DFT results

compound	space group	system	theory	remark	work function [eV]	measured
TaO2	Pbca	(302) surface, ending in 0.125 O (out of TaO2) over half a plane of TaO2, TaO1.875 (out of TaO2) and TaO2	r²SCAN	-	4.22	-
NaBa3O(10-10) surface	P6_3/mmc	-	r²SCAN	-	2.71	-
Y2Rh2Au(100) surface	P4/mbm	7.1 Å slab	TM	-	3.26	-
RhSn4	P3121	(10-11) surface, ending in half a plane of Sn over 4 Sn	r²SCAN	-	4.34	-
ScRu3C(110) surface	Pm-3m	ScRuC-terminated, with 2 Ru beneath	r²SCAN	-	3.89	-
Zr6CoAs2(0001) surface	P-62m	Zr3As2-terminated, with Zr3Co beneath	r²SCAN	-	3.49	-
ScTi2B6	P6/mmm	(30-32) surface	r²SCAN	-	4.03	-
GaSnO2(01-12) surface	R-3m	-	r²SCAN	-	4.07	-
Y2Ge5	Pmmn	(114) surface	r²SCAN	-	3.72	-
perovskite NdCuO3(121) surface	Pnma	-	r²SCAN	-	5.94	-
Ti3Ru4Zn	R-3m	(11-20) surface, 4.3 Å film	r²SCAN	-	4.53	-
Sn5Se6(010) surface	C2/m	12.3 Å slab	LDA	-	4.65	-
Sc6MgNi2	Immm	(110) surface, no spin	r²SCAN	-	3.40	-
Nb6Zn7	R-3m	(10-11) surface, ending in half a plane of Nb over Nb and Zn	r²SCAN	-	3.93	-
HfTi4N(100) surface	C2/c	-	r²SCAN	-	3.74	-
La4Cu2O(213) surface	I4/mmm	-	r²SCAN	-	2.68	-
Fe3PdNi6(001) surface	P2_1/m	8.2 Å slab	HSE06	-	4.24	-
L12 TiPt3	Pm-3m	(111) surface	r²SCAN	-	5.25	work function = 5.02 eV (single crystal, (111) face, ultraviolet photoelectron spectroscopy)
A15 V3Ir(100) surface	Pm-3n	V-terminated, with V2Ir beneath	r²SCAN	-	4.06	-
Co2ZnAl3	P4/mmm	(101) surface, 10.9 Å film	r²SCAN	doubtful	4.13	-
W3GeSi5(110) surface	I4mm	9.1 Å slab	r2SCAN+SOC	-	4.35	-
CaYAu2Ga4(100) surface	Amm2	terminated by half a plane of CaAu, with Ga beneath	r²SCAN	-	3.19	-
YNiC(001) surface	P4_2/mmc	spin-restricted	r²SCAN	-	2.15	-
IrIn2(101) surface	I4/mcm	8.5 Å slab	HSE06	-	4.48	-
MgZr3PdPt2Al2(010) surface	Amm2	terminated by half a plane of MgZrPd, with Al beneath	r²SCAN	-	3.39	-
K6ZnBi5	Pmmn	(011) surface, ending in K over KBi and K	r2SCAN+rVV10	-	2.06	-
HfCr2	Fd-3m	(100) surface, ending in 2 Cr over Hf	r²SCAN	-	4.12	-
Ca3RuO6(11-3) surface	P2_1/c	-	r²SCAN	-	5.27	-
SrNi2Si2(001) surface	Cmcm	terminated by half a plane of Sr, with Si beneath	r²SCAN	-	1.68	-
A15 Ti3Ir(100) surface	Pm-3n	Ti2Ir-terminated, with Ti beneath	r²SCAN	-	4.26	-
TaV3C2(211) surface	Imma	-	r2SCAN+rVV10	-	3.63	-
BaGe7P12	R-3	(02-21) surface, ending in P over Ge	r²SCAN	-	5.03	-